Calculated properties

PET-OMat-S (machine-learned potential) run on YNiGe (P6_3/mmc) finished: volume = 18.3 Å³/atom
r²SCAN run on Ca2IrPdZn (Imm2) finished: formation energy = -0.59 eV/atom
r²SCAN run on 2H-SiC (P6_3mc), shear strain of +1.2% between the [11-20] and [1-100] directions finished: energy relative to the unstrained cell = 0.994 meV/atom, shear stress = 2.577 GPa
r²SCAN run on Ba3BiRu2O9 (C2/c) finished: volume = 15.1 Å³/atom; vs experiment: volume = 15.02 Å³/atom (293 K, diffraction)
r²SCAN run on Y2Rh3Si (R-3m) finished: mean interband ε2 from 800 to 2500 nm = 35
r²SCAN run on La2NbRh4As3 (P-4m2) finished: nearest neighbours (Rh–As) = 2.47 Å, nearest neighbours (Nb–Rh) = 2.53 Å, nearest neighbours (La–As) = 3.19 Å
r2SCAN+U run on InWOF2 (P4/mmm) finished: bulk over shear modulus = 3.83, longitudinal sound speed = 4.44 km/s, transverse sound speed = 1.95 km/s, mean sound speed = 2.20 km/s, Debye temperature = 266 K, minimum lattice thermal conductivity = 0.76 W/(m K)
r²SCAN run on PrNi2Bi2 (P4/nmm) finished: absorption of a small sphere in water (400 to 700 nm) = 17 μm²/μm³, absorption of a small sphere in water (700 to 1350 nm) = 6.4 μm²/μm³
r2SCAN shifted to the HSE06 gap run on MgZr(SO4)3 (R3c) finished: onset of direct absorption at 1 per μm = 6.05 eV, calculated onset above band gap = 0.09 eV, onset of direct absorption at 10 per μm = 6.28 eV, direct absorption at 589 nm = 0.00 per μm, efficiency of an ideal solar cell 0.5 μm thick by direct absorption = 0.0 %
r²SCAN run on Ca2Pt3Si (R-3m) finished: density = 10.71 g/cm³, mean distance to the nearest neighbour = 2.699 Å, lattice constant a = 5.573 Å, lattice constant c = 11.99 Å, mean distance from the Pt site to its 12 nearest neighbours = 2.906 Å
r²SCAN run on Sc3ZnGa (Cmcm) finished: mean Bader basin volume (Sc) = 14.5 Å³, mean Bader basin volume (Zn) = 25.1 Å³, mean Bader basin volume (Ga) = 28.6 Å³
r2SCAN+rVV10 run on InTe (C2/m) finished: energy above hull = 31 meV/atom, cohesive energy = 2.98 eV/atom, density = 6.25 g/cm³, formation energy with spin-orbit coupling = -0.404 eV/atom; vs experiment: InTe (I4/mcm): density = 6.29 g/cm³ (298 K), formation enthalpy = -71.2 kJ/mol, or -0.369 eV/atom (298.15 K, direct synthesis in a calorimetric bomb)